Within r2SCAN meta-GGA, KPbTa2O6 in Fm-3m, No. 225 (+2% [110] uniaxial strain, lateral dimensions fixed) is found to have a density of states within about 0.2 eV of the Fermi energy of 0.246 states/eV per atom, an elastic strain energy of 4.841 meV per atom and a uniaxial stress (tension positive) of 6.217 GPa.
Within HSE06 + SOC, Sr6Si2NF in Fm-3m, No. 225 is found to have an intrinsic thermopower at 300 K of 20 uV/K, an intrinsic thermopower at 600 K of 67 uV/K and an intrinsic thermopower at 900 K of 66 uV/K.
Within r2SCAN+U, Ra2NpAmO6 in P-1, No. 2 is found to have a shortest Np–O bond length of 2.13 Å, a shortest Am–O bond length of 2.25 Å and a shortest Ra–O bond length of 2.85 Å.
Chlorine on the oxygen site in BiScO3 in R3c, No. 161 was studied in r2SCAN with HSE06 band edges (remark: further charges may be stable), where its (-/+) level relative to the valence band maximum equals 3.45 eV and its (-/+) level's depth below the conduction band minimum equals 0.84 eV.
Within r2SCAN meta-GGA, SrPd6Al12 in R-3m, No. 166 is found to have an average volume of strontium atoms by Bader partitioning of 20.1 Å^3, an average volume of palladium atoms by Bader partitioning of 29.6 Å^3 and an average volume of aluminum atoms by Bader partitioning of 10.7 Å^3.
SrGa2P2 in P63/mmc, No. 194 was studied in PBEsol+D3 (remark: doubtful: the gap is so narrow that the bands may be crossed or inverted), where its calculated lowest direct bandgap equals 0.556 eV.
Y3Sc2Cu3 in Immm, No. 71 was studied in r2SCAN meta-GGA, where its ħΩ_p equals 3.4 eV, its Fermi velocity vF (rms) equals 0.34 ×10⁶ m/s, its D(EF) including both spins equals 0.85 per eV per atom, its EPC constant λ equals 0.51, its transport electron-phonon coupling constant equals 0.54 and its energy below which phonons contribute 50% of the transport coupling constant λtr equals 13 meV.
Cd3SnMgSe5 in R3m, No. 160 was studied in WC (remark: doubtful: it includes the strain energy of another functional's geometry), where its formation energy equals -0.67 eV/atom.
parkerite-type Ni3Bi2S2 was studied in r2SCAN meta-GGA, where its formation energy equals -0.32 eV/atom.
Mg4InSn in P4/mmm, No. 123 was studied in r2SCAN meta-GGA (remark: metallic, and in good metals electrons carry most of the heat), where its K/G equals 1.65, its longitudinal speed of sound equals 4.66 km/s, its transverse elastic wave velocity vt equals 2.70 km/s, its average speed of sound equals 2.99 km/s, its θD equals 301 K and its minimum phonon thermal conductivity equals 0.64 W m-1 K-1.
α-Pt2Si (100) on tetragonal AgIn5Se8 (001) was studied in r2SCAN+rVV10, where its shortest interatomic distance across the interface equals 2.68 Å and its interface dipole potential equals 0.53 eV.
Tl2BiSbS4 in Imma, No. 74 was studied in r2SCAN+rVV10, where its Fermi-level density of states equals 0.008 per eV per atom.
Within r2SCAN+rVV10, Tl2Sc2TeS6 in C2/m, No. 12 is found to have a mean atoms-in-molecules (AIM) charge on Tl of 0.65 e, a mean atoms-in-molecules (AIM) charge on Sc of 1.87 e, a mean atoms-in-molecules (AIM) charge on Te of 1.32 e and a mean atoms-in-molecules (AIM) charge on S of -1.06 e.
Y6Mg23As in Fm-3m, No. 225 was studied in r2SCAN meta-GGA, where its formation energy equals -0.20 eV/atom.
Within r2SCAN meta-GGA, La3PtSi3 in Imm2, No. 44 is found to have a logarithmic volume derivative of the magnetic moment of 1.38 and a bulk modulus B of 75.2 GPa.
Within r2SCAN meta-GGA, La3NiPt in C2/m, No. 12 is found to have a mean atoms-in-molecules (AIM) charge on La of 1.01 e, a mean atoms-in-molecules (AIM) charge on Ni of -1.20 e and a mean atoms-in-molecules (AIM) charge on Pt of -1.84 e.
Within r2SCAN+rVV10, Co3MnSe4 in P-3m1, No. 164 is found to have a formation energy of -0.23 eV/atom.
La2AuAs2O in C2/m, No. 12 was studied in r2SCAN + SOC (remark: The undoped crystal's own electrons and holes change the coefficient by 10 μV/K or more up to 10¹⁹ per cm³ at 300 K, up to 10²⁰ at 600 K and up to 10²⁰ at 900 K, and the second set's often at heavier doping and lower temperature too. Those values, of which some even have their sign reversed, hang on the gap, and on giving electrons and holes the same relaxation time. r2SCAN usually makes a gap too narrow. HSE06 gives these bands a gap of 0.27 eV), where its σ3/τ (undoped, 300 K) equals 0.074 ×10¹⁸ per Ω m s, its σ3/τ (undoped, 600 K) equals 0.65 ×10¹⁸ per Ω m s and its σ3/τ (undoped, 900 K) equals 1.6 ×10¹⁸ per Ω m s.
YCu2 in Imma, No. 74 was studied in r2SCAN meta-GGA, where its stiffness matrix element C44 equals 13.6 GPa, its stiffness matrix element C55 equals 26.7 GPa and its stiffness matrix element C66 equals 11.6 GPa.
Measurements on BaLa2CuO5 (La 422-phase, tetragonal P4/mbm) find a saturation moment per atom of 0.95 μB (per Cu atom). BaLa2CuO5 in I4cm, No. 108 was studied in r2SCAN + SOC, where its magnetization due to electron spin equals 0.08 T.
VCrC in Fdd2 was studied in r2SCAN meta-GGA (remark: metallic, and in good metals electrons carry most of the heat), where its K/G equals 1.37, its longitudinal speed of sound equals 7.74 km/s, its transverse elastic wave velocity vt equals 4.71 km/s, its average speed of sound equals 5.20 km/s, its θD equals 710 K and its minimum phonon thermal conductivity equals 2.0 W m-1 K-1.
As measured, La2Mo3O12 (C2/c) has a band gap of 3.6 eV (crystalline La2Mo3O12 with isolated MoO4 tetrahedra, powder, diffuse reflectance). La2Mo3O12 in C2/c, No. 15 was studied in HSE06 hybrid DFT, where its calculated band gap equals 5.10 eV.
1T-Ta2CS2 was studied in PBEsol + SOC, where its superconducting gap parameter Δ equals 0.20 meV, its relative width of the superconducting gap distribution equals 49 %, its London magnetic penetration depth equals 62 nm, its coherence length in the superconducting state equals 450 nm, its Sommerfeld constant γ including the electron-phonon factor (1 + λ) equals 4.1 mJ/(K² mol of formula units) and its D(EF) including both spins equals 0.23 per eV per atom.
HfPd2Pt in I4/mmm, No. 139 was studied in r2SCAN meta-GGA, where its N_5d(EF) of Hf in states/(eV·Hf atom) equals 0.47, its N_4d(EF) of Pd in states/(eV·Pd atom) equals 0.13 and its N_5d(EF) of Pt in states/(eV·Pt atom) equals 0.23.
Sr3CrO5 in I4/mcm was studied in r2SCAN+U, where its electron effective mass equals 2.80 m_e.
Within r2SCAN meta-GGA, MoMnAlC in P-3m1, No. 164 (remark: metallic, and in good metals electrons carry most of the heat) is found to have a K/G of 1.60, a longitudinal speed of sound of 6.97 km/s, a transverse elastic wave velocity vt of 4.07 km/s, an average speed of sound of 4.51 km/s, a θD of 582 K and a minimum phonon thermal conductivity of 1.6 W m-1 K-1.
MgIn2Te4 in P-42m, No. 111 was studied in r2SCAN and r2SCAN+rVV10, where its refractive index for light polarized perpendicular to the c axis equals 2.787 and its refractive index nc (E ∥ c) equals 2.740.
Tl3AgF6 in C2/m was studied in r2SCAN meta-GGA, where its ΔE_hull equals 0.0 meV per atom, its cohesive energy Ec equals 3.28 eV/atom, its theoretical density equals 7.78 g/cm^3 and its SOC-corrected formation energy equals -1.788 eV/atom.
Conduction electrons in ScGa(BO3)2 in R-3, No. 148 was studied in r2SCAN + SOC, where its thermoelectric power (TEP) at 900 K with doping of 1e+18 per cubic centimetre equals -895 uV/K, its thermoelectric power (TEP) at 900 K with doping of 1e+19 per cubic centimetre equals -697 uV/K, its thermoelectric power (TEP) at 900 K with doping of 1e+20 per cubic centimetre equals -498 uV/K and its thermoelectric power (TEP) at 900 K with doping of 1e+21 per cubic centimetre equals -301 uV/K.
Within LDA+SOC, PoCl in C2/m, No. 12 is found to have a calculated band gap of 0.46 eV.
C3H10Cl2N2O4 in P-1, No. 2 was studied in HSE06 hybrid DFT, where its calculated lowest direct bandgap equals 7.62 eV and its bandgap calculated with spin–orbit coupling (SOC) equals 7.55 eV.
An aluminum–vacancy defect pair (Al_{Zn}–v_{Zn}) in zincite (ZnO) was studied in HSE06 hybrid DFT, where its pair binding energy (positive means attraction) for Fermi energy at the valence band edge equals 0.12 eV, its pair binding energy (positive means attraction) for Fermi energy at mid-gap equals 1.14 eV, its pair binding energy (positive means attraction) for Fermi energy at the conduction band edge equals 1.14 eV and its pair binding energy (positive means attraction) for neutral pair from neutral constituents equals 2.60 eV.